r2SCAN+rVV10 predicts that AgAu5Se3 [C2/m] has a volume of 22 Å³ per atom.
r2SCAN gives orthorhombic CuRhBa2 [Amm2] a colour CIELAB (L*) of 74, a colour CIELAB (a*) of -1, a colour CIELAB (b*) of -2 and a colour CIELAB (C*) of 2.
r2SCAN+U+rVV10 predicts that the (1 1 0) surface of tetragonal CoCs3Cl5 [I4/mcm] (outermost layer half a layer of Cs2Cl2, subsurface Cs) has a moment within spheres of topmost atoms (Co) of 2.57 μB.
HSE06 predicts that the V_N defect in tetragonal CuCaN [P4_2/mmc] has a transition level above valence band (+1/0) of 1.29 eV and a transition level below conduction band (+1/0) of 0.09 eV.
r2SCAN shifted to the HSE06 gap gives hexagonal Zn3ErP3 [P6_3/mmc] (remark: 4f levels left out) a computed onset above band gap of 1.32 eV, an onset of direct absorption at 10 per μm of 2.45 eV, a direct absorption at 589 nm of 0.19 per μm and an efficiency of an ideal solar cell 0.5 μm thick by direct absorption of 5.4 %.
r2SCAN predicts that triclinic Sn2CaO5 [P-1] has an elastic constant (C11) of 255 GPa, an elastic constant (C12) of 131 GPa, an elastic constant (C13) of 92.6 GPa, an elastic constant (C22) of 203 GPa, an elastic constant (C23) of 107 GPa and an elastic constant (C33) of 221 GPa.
r2SCAN predicts that orthorhombic CoZrSi [Pnma] has a rms displacement along one axis at 298 K (Zr) of 0.063 Å, a rms displacement along one axis at 298 K (Co) of 0.066 Å and a rms displacement along one axis at 298 K (Si) of 0.066 Å.
MS0 predicts that tetragonal Pt3Pd9Hf2Sc2 [I4/mmm] has a density of states within about 0.4 eV of the Fermi level of 0.489 states/eV per atom.
r2SCAN predicts that Y3CF3 [R-3] has a field gradient Vzz (Y) of 9.49 ×10²¹ V/m², a field gradient's asymmetry (Y) of 0.34, a field gradient Vzz (C) of -0.01 ×10²¹ V/m², a field gradient Vzz (F) of -1.06 ×10²¹ V/m² and a field gradient's asymmetry (F) of 0.47.
r2SCAN predicts that rhombohedral AuBa2Si [R3m] has a resistivity from phonons at 300 K (in the basal plane) of 39.68 μΩ cm, a resistivity from phonons at 300 K (along c) of 154.8 μΩ cm, an electron-phonon coupling constant λ of 0.339 and an electrons' mean free path at 300 K of 7.705 nm.
vdW-DF-cx predicts that wolframite InTaO4 [P2/c] has a lattice constant a of 4.843 Å, a lattice constant b of 5.811 Å, a lattice constant c of 5.171 Å and a cell angle β of 91.27 degrees. Experimentally, it has a = 4.832 Å (powder XRD, on the paper's own axes).
r2SCAN+U gives tetragonal VCoMg14O16 [P4/mmm] a rms displacement along one axis at 298 K (Mg) of 0.063 Å, a rms displacement along one axis at 298 K (Co) of 0.060 Å, a rms displacement along one axis at 298 K (V) of 0.053 Å and a rms displacement along one axis at 298 K (O) of 0.063 Å.
r2SCAN+rVV10 gives a-HfO2-ZrO2-Al2O3 (43.1 mol% ZrO2 and 10.5 mol% Al2O3, balance HfO2) (remark: a learned potential made the glass) a density of 6.944 g/cm³, a Young's modulus of 143.174 GPa, a mean coordination of the cations of 6.074, a mean bond length of 2.067 Å and a formation energy of -3.606 eV/atom.
r2SCAN+U+rVV10 predicts that monoclinic MnNa2I2Cl2 [C2/m] has a quadrupole coupling size (Mn) of 43.3 MHz, a highest NQR line (Mn) of 13.0 MHz, a field gradient Vzz (I) of -19.1 ×10²¹ V/m², a field gradient's asymmetry (I) of 0.03, a quadrupole coupling size (I) of 318 MHz and a highest NQR line (I) of 95.4 MHz.
r2SCAN gives tetragonal SrPt2SiAl [I-4m2] a resistivity from phonons at 300 K (in the basal plane) of 13.73 μΩ cm, a resistivity from phonons at 300 K (along c) of 54.10 μΩ cm, an electron-phonon coupling constant λ of 0.514 and an electrons' mean free path at 300 K of 6.893 nm.
r2SCAN with HSE06 band edges predicts that Sm on Ag's site in delafossite AgAlO2 [R-3m] (remark: further charges may be stable) has a unpaired electrons outside 4f shells (charge +2) of 0.00, a unpaired electrons outside 4f shells (charge +1) of 1 and a unpaired electrons outside 4f shells (charge 0) of 0.00.
r2SCAN+U predicts that tetragonal IrNiO4 [P-42_1m] has a formation energy of -1.0 eV per atom.
r2SCAN+U predicts that RbAgCeBr5 [C2/c] has a magnetisation of 0.038 T.
r2SCAN+rVV10 gives monoclinic NbRaRbS4 [P2_1/m] a mean Bader charge (Rb) of 0.84 e, a mean Bader charge (Ra) of 1.54 e, a mean Bader charge (Nb) of 1.90 e and a mean Bader charge (S) of -1.07 e.
HSE06 predicts that a disordered solid solution of CuInxGa1−xSe2 (x = 0.375) [I-42d] has a computed band gap with spin-orbit coupling of 1.07 eV and a computed gap bowing of 0.11 eV.
rigid-ion Morse (force field) predicts that Li2SiO3 [Cmc21] (+2.4% uniaxial strain along [010]) has an energy relative to the unstrained cell of 1.792 meV/atom and a uniaxial stress, positive in tension of 2.393 GPa.
PET-MAD-S 1.6 (machine-learned potential) predicts that rhombohedral Cd4SnSe4Te [R3m] (ε_biax = +2.4% in the (0001) plane) has an energy relative to the unstrained cell of 8.256 meV/atom and a mean in-plane stress, positive in tension of 2.179 GPa.
r2SCAN predicts that the 99Ru Mössbauer spectrum of tetragonal ordered Zr2.5Ti0.5Ru2 [P4/mmm] has a mean isomer shift against Ru metal of -0.04 mm/s.
r2SCAN gives tetragonal Hf2Tb2O5S2 [I4/mmm] (remark: 4f levels left out) an energy above hull of 11 meV/atom, a density of 7.49 g/cm³ and a formation energy with spin-orbit coupling of -3.401 eV/atom.
r2SCAN gives tetragonal SnGe2SiO8 [P-4] a volume of 17 Å³ per atom.
r2SCAN gives triclinic Hf3Lu4O12 [P-1] a mean electron effective mass of 1.60 electron masses.
r2SCAN with spin–orbit coupling gives conduction electrons in monoclinic ZrNa2Se3 [C2/m] a highest power factor over relaxation time (300 K) of 14 ×10¹⁰ W/(m K² s), a highest power factor over relaxation time (600 K) of 30 ×10¹⁰ W/(m K² s) and a highest power factor over relaxation time (900 K) of 36 ×10¹⁰ W/(m K² s).
HSE06 gives the V_Ru⁰ defect (site 1 of 2) in orthorhombic Al6Rh2CoRu3 [Cmmm] (relative to the pure elements, supercell of 36 atoms) (remark: doubtful: it includes the strain energy of another functional's geometry) a formation energy of 2.2 eV.
HSE06 predicts that monoclinic Ga3ScHO5 [C2/m] has a computed least direct gap of 2.15 eV, a density of 4.21 g/cm³ and an energy above competing phases of 79 meV/atom.
r2SCAN gives hexagonal Zr4GaN3 [P6_3/mmc] a states at the Fermi level of 0.24 per eV per atom.
PBEsol gives Hf3Pd3CuAu2In3 [Imm2] a density of states within about 0.4 eV of the Fermi level of 0.411 states/eV per atom, a highest zone-centre vibration of the computed cell of 166.8 cm⁻¹ and an energy of mixing from HfPdCuIn and HfPdAuIn in the F-43m structure of 4.266 meV/atom.
HSEsol gives tetragonal AlIn7As8S32 [I-4] a volume of 25 Å³ per atom.